Within mTASK, pyrite-type SiN₂ (uniaxial strain ∥ [110]: +1.5%, transverse dimensions constant) is found to have a computed min. direct gap of 7.054 eV. BN (Fm-3m) was studied in GW (G0W0@HSE06), where its computed min. direct gap equals 7.417 eV. Experiment gives BN (hexagonal (h-BN), P63/mmc) a smallest direct gap of 6.4 eV (film, 300 K, photocurrent spectroscopy). Rb₄KNaAs₂ (P6̄m2) (with the lattice vectors of Rb₄KNaSb₂) was studied in HSE06, where its computed min. direct gap equals 0.294 eV. La₄N₂O₃ (C2/m) ((001) biaxial strain, ε = +2.4%) was studied in r2SCAN, where its computed min. direct gap equals 2.146 eV. ordered Ga₀.₄Al₀.₆Bi (I4̄m2) (with the lattice vectors of Ga₂Al₃Sb₅) was studied in HISS, where its computed min. direct gap equals 0.660 eV. NaAgPbSe₂ (P2/c) was studied in HSE06, where its computed min. direct gap equals 2.452 eV. Within DD-RSH-CAM, Cs₂BaZn₂Se₄ (C2/m) is found to have a computed min. direct gap of 3.402 eV. Within HSE06, CsO3Cl (R3m) is found to have a computed min. direct gap of 7.311 eV. chalcopyrite CuGaTe2 (I-42d) (+1.5% uniaxial strain along [110]) was studied in HSE06, where its computed min. direct gap equals 1.284 eV, its total energy per atom referenced to zero strain equals 1.344 meV per atom and its longitudinal stress in uniaxial tension (+) or compression (−) equals 1.033 GPa. In the lab, unstrained CuGaTe2 (I-42d) shows a band gap of 1.2 eV. Within HSE06@PBE, B1 sodium bromide (+1% uniaxial deformation along [110]) is found to have a computed min. direct gap of 5.263 eV. In the lab, unstrained NaBr (rock-salt, Fm-3m) shows a band gap of 7.5 eV (approximate). Within AM05, TaNbO₅ (Pm) ((001) biaxial strain, ε = +1.6%) is found to have a computed min. direct gap of 2.121 eV. GaBP₂ (P3m1) was studied in HSE12s, where its computed min. direct gap equals 1.188 eV. Within PBEsol, Tl₂FBr (R3̄m) is found to have a computed min. direct gap of 1.743 eV. Within HSE06, hexagonal Al₄SiC₄ (+1.5% uniaxial deformation along [112̄0]) is found to have a computed min. direct gap of 2.678 eV. In experiments on unstrained Al4SiC4 (hexagonal wurtzite-type Al4SiC4, P63mc), the smallest direct gap is 3.2 eV (phase modulated spectroscopic ellipsometry). RbKO (F-43m) was studied in DD-r2SCANH, where its computed min. direct gap equals 4.703 eV. Within r2SCAN, rock-salt lithium chloride is found to have a computed min. direct gap of 7.393 eV. As measured, LiCl (Fm-3m) has a band gap of 9.4 eV.